Within GGA-PBEsol, Pb2FeTaO6 in #25 (+1% uniaxial strain along [001]) (remark: not the ground state) is found to have a density of states within about 0.2 eV of the Fermi energy of 0.303 states/eV per atom, an electron spin polarization in an energy window around EF of -49.10 %, a max. atomic spin moment ms of 3.360 μ_B, a strain-induced change in total energy of 0.596 meV per atom and a longitudinal stress in uniaxial tension (+) or compression (−) of 1.584 GPa. Experiment gives unstrained Pb2FeTaO6 (alloy, R3m) an ordered moment of 3.08 μB (for Fe, 10 K, neutron powder diffraction).
InO(OH) in #198 was studied in r²SCAN, where its calculated band gap Eg equals 2.37 eV. In the lab, InO(OH) (phase not stated) shows a band gap of 3.7 eV.
Valence-band holes in LiSr2SiO4F in #11 was studied in HSE06+SOC, where its maximum PF/τ at 300 K equals 12 ×10¹⁰ W/(m K² s), its maximum PF/τ at 600 K equals 27 ×10¹⁰ W/(m K² s) and its maximum PF/τ at 900 K equals 36 ×10¹⁰ W/(m K² s).
MgTi4Mn2 in I4/mmm (j: 0.57, double counting: fixed, bands: r2scan, kelvin: 600) was studied in r2SCAN+DMFT at 600 K with J = 0.57 eV and a fixed double counting, where its smaller of the magnetic-ion shares of the valence and conduction band edge states in DMFT, taken as 0 when no gap exists or a wide band sets it equals 0.00 %.
C2H6N2S in #2 was studied in r2SCAN+rVV10, where its V/N equals 9.6 Å³/atom. In the lab, it shows a volume of 10.06 Å³/atom (100 K, diffraction).
Within r²SCAN, Cu4AgZn2 in #71 is found to have a lightness in the CIE L*a*b* color space of 87, a redness (a*) of 3, a b* (CIELAB color) of 12 and a CIELAB chroma C* of 12.
Within r2SCAN+rVV10, a Pt3Ge (101) (I4/mcm)/SnO2 (101) (P42/mnm) junction (remark: this method failed a lab check: work of separation) is found to have an ideal work of separation of 2.04 J m-2.
Within r2SCAN+SOC, conduction electrons in CuGa2AsS2 in #119 (remark: The undoped crystal's own electrons and holes change the coefficient by 10 μV/K or more up to 10¹⁸ per cm³ at 600 K and up to 10¹⁹ at 900 K, and the second set's often at heavier doping and lower temperature too. Those values hang on the gap, and on giving electrons and holes the same relaxation time. r2SCAN usually makes a gap too narrow. HSE06 gives these bands a gap of 1.14 eV) is found to have an absolute Seebeck coefficient S(T = 300 K) at doping level N = 1e+18 cm⁻³ of -226 uV/K, an absolute Seebeck coefficient S(T = 300 K) at doping level N = 1e+19 cm⁻³ of -84 uV/K and an absolute Seebeck coefficient S(T = 300 K) at doping level N = 1e+20 cm⁻³ of -29 uV/K.
Within r²SCAN, TaW2Mo2 in I4/mmm is found to have a ρλ figure of merit for c-axis transport of 13.17 10⁻¹⁶ Ω m².
Within r²SCAN, AlRhF6 in #148 (-3% uniaxial strain along [1-100]) is found to have a calculated direct gap Eg,dir of 2.505 eV.
Within r²SCAN, ZrTiSbP in #186 is found to have a N(EF) with SOC of 0.28 per eV per atom.
LiKSTe4 in I-4 was studied in SCAN, where its V/N equals 36.2 Å³/atom.
Ba4OCl6 in P63mc was studied in r2SCAN+rVV10 and r2SCAN (remark: signs depend on the cell's orientation), where its piezoelectric coefficient d15 equals 3.6 pC/N, its piezoelectric coefficient d31 equals 4.8 pC/N and its piezoelectric coefficient d33 equals -14.3 pC/N.
pyrochlore In2Si2O7 was studied in r²SCAN, where its O 2p PDOS per atom integrated over occupied states equals 5.0 and its centroid of the occupied O 2p PDOS (E_VBM = 0) equals -3.14 eV.
Within HSE, Li2IrF6 in P42/mnm is found to have a calculated smallest direct gap of 2.05 eV.
Within r²SCAN, CdGa2Se2 in #166 is found to have an orientationally averaged effective hole mass (harmonic average) of 0.540 m0, a VRH shear modulus G of 9.70 GPa, a Hill-averaged Young's modulus of 25.02 GPa and a νH of 0.290.
Yb2CuPo2O6(SO4)2 in P-1 was studied in r2SCAN+U, where its V/N equals 14.2 Å³/atom.
Sr2FeO3 in #71 was studied in r2SCAN+U, where its formation energy from the elements equals -2.57 eV/atom.
Zr3C2O in #12 was studied in r²SCAN, where its ε″ (interband, 0.5 eV) equals 35, its ε″ (interband, 0.75 eV) equals 35, its ε″ (interband, 1 eV) equals 25, its ε″ (interband, 1.25 eV) equals 22, its ε″ (interband, 1.5 eV) equals 13 and its ε″ (interband, 2 eV) equals 5.6.
KNaC2 in #62 was studied in r²SCAN, where its average Bader charge of K equals 0.81 e, its average Bader charge of Na equals 0.84 e and its average Bader charge of C equals -0.83 e.
Valence-band holes in SiPN3 in #4 was studied in HSE06+SOC, where its maximum PF/τ at 300 K equals 18 ×10¹⁰ W/(m K² s), its maximum PF/τ at 600 K equals 41 ×10¹⁰ W/(m K² s) and its maximum PF/τ at 900 K equals 56 ×10¹⁰ W/(m K² s).
Within r2SCAN+rVV10, PbSn2Br6 in R-3m is found to have a Br 4p PDOS per atom integrated over occupied states of 5.3 and a centroid of the occupied Br 4p PDOS (E_VBM = 0) of -2.29 eV.
Ta2Cr4Ge3C3 in #15 was studied in r²SCAN, where its 5d-projected local density of states at the Fermi level per eV per tantalum atom equals 0.61, its 3d-projected local density of states at the Fermi level per eV per chromium atom equals 1.12, its 4s-projected local density of states at the Fermi level per eV per germanium atom equals 0.017, its 4p-projected local density of states at the Fermi level per eV per germanium atom equals 0.16 and its 2p-projected local density of states at the Fermi level per eV per carbon atom equals 0.087.
La2LuNi9 in #166 was studied in SevenNet-0 (machine-learned potential), where its V/N equals 14.8 Å³/atom.